Computed values

Calculations on the nickel beryllium silicide NiBeSi [F-43m] with DFT-r2SCAN yield a mass density of 4.50 g/cc, a decomposition energy (negative if stable) of 157 meV atom⁻¹, an E_coh per atom of 4.62 eV per atom and a Fermi-level density of states of 0.38 per eV per atom.
With VASP (PBEsol), we obtain for Al Σ5(210) with two Co an excess energy per unit grain boundary area of -0.324 J/m^2, a separation work of 2.43 J/m^2 and an energy change on solute segregation of -1.04 eV per solute.
With DFT-HSE06, we obtain for the cesium niobium bromide CsNbBr3 [P63/mmc] a max. atomic moment of 1.74 μB, a saturation magnetic polarisation Js of 0.00 T and a magnetic energy difference ΔE = E_other − EFM (lowest-energy other order) of -192 meV per magnetic atom.
Calculations on the lutetium bromide LuBr2 [P-3m1] with r2SCAN+rVV10 yield an optical transmission window width above the lowest-energy plasmon of 2.59 eV, an energy width of the hyperbolic regime of 1.72 eV, a CIELAB chroma of 60, a CIE L* of 63, an a* value of 23 and a CIE 1976 colour parameter b* of 55.
With DFT-r2SCAN, we obtain for the lutetium uranium nitride Lu3UN4 [I4/mmm] a magnetic moment of 0.0 μ_B/atom.
Calculations on potassium tritelluride [Immm] with r2SCAN+rVV10 yield a mass density of 4.25 g/cc, a decomposition energy (negative if stable) of 6 meV atom⁻¹ and an E_coh per atom of 2.72 eV per atom.
With DFT-r2SCAN, we obtain for Ti2Cu5In intermetallic [P4/mmm] a rigidity modulus of 57 GPa and a Young's modulus of 151 GPa.
Calculations on KNaH2 [R-3m] with the Bethe-Salpeter equation (on r2SCAN's bands) yield a lowest singlet exciton binding energy from the Bethe–Salpeter equation of 1.106 eV, an E(first bright exciton) − E(S1) of 0.000 meV, an E(first non-dark singlet) − E(S1) of 0.000 meV, a first bright exciton's total oscillator strength of 11.23 per nm³, a lowest bright exciton oscillator strength for optimally polarised light of 16.8 per nm³ and a singlet–triplet exchange splitting of the lowest exciton of 387.0 meV.
With DFT-PBEsol, we obtain for RuGa2 intermetallic [I4/mmm] a resistivity of a square wire of width 8 nm at 300 K of 79.7 micro-ohm cm.
With PBEsol, for the best-conducting or the mean polarisation, we obtain for the scandium cobalt germanide ScCo2Ge2 [I4/mmm] (wavelength: 633, thickness: 10) (remark: above a zero of ε1 at 1.64 eV that is too damped to count) a lowest plasmon excitation energy (polarization-averaged or polarized along the best-conducting direction) of 16.91 eV.
Calculations on the cesium mercury titanium fluoride Cs2HgTiF6 [Fm-3m] with r2SCAN+U yield a mass density of 4.69 g/cc and a decomposition energy (negative if stable) of 87 meV atom⁻¹.
With DFT-PBEsol, we obtain for zinc telluride (remark: without LO-TO splitting) a highest Γ-point phonon frequency of 182 cm^-1. In the lab, it shows a highest zone-centre phonon of 177 cm⁻¹ (zinc blende, single crystal, 300 K, off-resonance Raman).
Calculations on TaVC2 [P-6m2] (on the lattice of TaNbC2) with DFT-PBEsol yield a direction-averaged ρλ of 9.261 10⁻¹⁶ Ω m², an in-plane ρ0 × λ (⊥ c) of 7.797 10⁻¹⁶ Ω m² and a ρλ product along [001] of 14.83 10⁻¹⁶ Ω m².
With DFT-PBE, we obtain for the magnesium zinc oxide Mg3ZnO4 [P4/mmm] ((001) biaxial strain, ε = -1.6%) a theoretical lowest direct bandgap of 3.705 eV.
With PET-MAD-S 1.6 (machine-learned potential), we obtain for AuPd2In [P-3m1] (remark: without LO-TO splitting) a highest Γ-point phonon frequency of 211 cm^-1.
Calculations on α-FASnI3 [Amm2] with r2SCAN+rVV10 yield a formation energy of -0.4 eV per atom.